Simulation summary

Compound & Space group & Case & Theory & Remark & Result & experiment \\
\hline
monolayer WSe2 on Ti(0001) & - & - & r2SCAN+rVV10 & - & unrelaxed work of separation 1.49 J/m²; spacing 2.39 Å; work function of the contact 4.66 eV; change of vacuum level on adding the sheet -0.455 eV & - \\
cotunnite HfO2 & Pnma & S on O's site, site 4c at 0.48 0.25 0.84, in the growth that favours it most & r2SCAN with HSE06 band edges & further charges may be stable & formation energy with Fermi level in mid gap 2.30 eV & - \\
PbTcCl6 & C2/m & - & r2SCAN+rVV10 & - & hole mass (at 3° from c) 0.73 m_e; hole mass (along b) 4.6 m_e; hole mass (at 3° from the normal to the bc plane) 14 m_e & - \\
tetragonal Ba$_{2}$CaZn & P4/mmm & - & r2SCAN meta-GGA & - & colour CIELAB (L*) 80; colour CIELAB (a*) 7; colour CIELAB (b*) 4; colour CIELAB (C*) 8 & - \\
orthorhombic TiCuZn$_{6}$ & Amm2 & - & r2SCAN meta-GGA & - & magnetic moment 0.00 μB per atom & - \\
cubic HfFeNi$_{4}$ & F-43m & - & r2SCAN meta-GGA & - & shear modulus 86 GPa & - \\
tetragonal NaBa$_{4}$Sb$_{3}$O & I4/mcm & - & r2SCAN+rVV10 & - & volume 34.6 Å³ per atom & - \\
triclinic ScIn$_{5}$GaAl$_{5}$TeS$_{17}$ & P1 & - & HSE06 hybrid DFT & - & volume 24.6 Å³ per atom & - \\
tetragonal Ni$_{5}$SnTe$_{2}$ & I4/mmm & - & r2SCAN+rVV10 & - & volume 16.8 Å³ per atom & - \\
tetragonal GaZrTe & P4/nmm & - & r2SCAN meta-GGA & - & states at the Fermi level per eV per atom of its element (Ga 4s) 0.021; states at the Fermi level per eV per atom of its element (Ga 4p) 0.36; states at the Fermi level per eV per atom of its element (Zr 4d) 0.64; states at the Fermi level per eV per atom of its element (Te 5s) 0.011; states at the Fermi level per eV per atom of its element (Te 5p) 0.19 & - \\
monoclinic BiSbGeO$_{5}$ & Cm & - & WC & doubtful: it includes the strain energy of another functional's geometry & formation energy -1.43 eV per atom & - \\
tetragonal Ti$_{3}$Pd$_{2}$ & I4/mmm & - & r2SCAN meta-GGA & - & spin polarisation of the current, negative for the minority spin 0.00 %; lowest plasma frequency of any direction 2.22 eV; highest plasma frequency of any direction 2.84 eV; resistivity times mean free path 18.0 10⁻¹⁶ Ω m²; resistivity times mean free path, along the best axis 15.9 10⁻¹⁶ Ω m²; resistivity times mean free path, along the worst axis 24.3 10⁻¹⁶ Ω m² & - \\
monoclinic PdAu$_{2}$Sn$_{2}$Sb$_{2}$ & C2/m & - & HSE06 hybrid DFT & - & theoretical band gap with spin-orbit coupling 0.00 eV & - \\
θ-CuAl2 & I4/mcm & - & LAK & - & bulk modulus 111 GPa & bulk modulus = 113.4 GPa (4.2 K, ultrasonic pulse-echo) \\
beta-BiB$_{3}$O$_{6}$ & - & negative charge carriers (e⁻) & HSE06 + spin-orbit coupling & The electrons are so heavy that they may hop rather than move in bands, which the calculation assumes & highest power factor over relaxation time (300 K) 4.9 ×10¹⁰ W/(m K² s); highest power factor over relaxation time (600 K) 3.7 ×10¹⁰ W/(m K² s); highest power factor over relaxation time (900 K) 2.9 ×10¹⁰ W/(m K² s) & - \\
triclinic C$_{25}$H$_{35}$NO$_{4}$ & P1 & - & r2SCAN+rVV10 & - & hole mass (at 2° from b) 3.0 m_e; hole mass (at 18° from the normal to the bc plane) 16 m_e & - \\
AuIrS2 & R-3m & - & HSE06 hybrid DFT & - & magnetic moment 0.00 μB per atom & - \\
triclinic NbWS$_{4}$ & P1 & V$_\text{W}^{0}$ center, simulation box of 36 atoms & rVV10 & - & density of states within about 0.4 eV of the Fermi level 0.557 states/eV per atom & - \\
monoclinic PdFePt$_{5}$ & Cm & - & DFT (PBEsol) & doubtful: the cell and its end members may not have kept one structure & energy of mixing from PdPt6 and PdFe6 in the C2/m structure -86.56 meV/atom & - \\
rhombohedral W$_{2}$RuAl$_{3}$ & R-3m & - & SevenNet-0 (machine-learned potential) & - & elastic constant C44 71.73 GPa; Poisson's ratio (Hill average) 0.337; longitudinal speed of sound in a polycrystal 5.276 km/s; transverse speed of sound in a polycrystal 2.618 km/s; elastic Debye temperature 357.4 K & - \\
Cu2ZnGeTe4 & I-4 & Ni on Zn's site, in the growth that favours it most & r2SCAN+rVV10 with HSE06 band edges & - & formation energy with Fermi level at valence band top (charge +1) 0.69 eV; formation energy with Fermi level at valence band top (charge 0) 0.41 eV; formation energy with Fermi level at valence band top (charge -1) 0.95 eV; formation energy with Fermi level at valence band top (charge -2) 1.94 eV & - \\
CuIn$_{0.375}$Al$_{0.625}$S$_{2}$ & I-42d & random solid solution & r2SCAN meta-GGA & - & mean nearest neighbour distances (Al–S) 2.28 Å; mean nearest neighbour distances (In–S) 2.47 Å & - \\
tetragonal Cs$_{4}$BiSbCl$_{12}$ & I4$_{1}$/amd & - & r2SCAN+rVV10 & - & rms displacement at 298 K (Cl, c) 0.168 Å; rms displacement at 298 K (Cl, perpendicular to c) 0.176 Å & - \\
tetragonal BaPdTe & I4$_{1}$md & V$_\text{Te}$ center, defect formation energy minimized over growth conditions & r2SCAN+rVV10 with HSE06 band edges & - & formation energy with Fermi level in mid gap 1.58 eV & - \\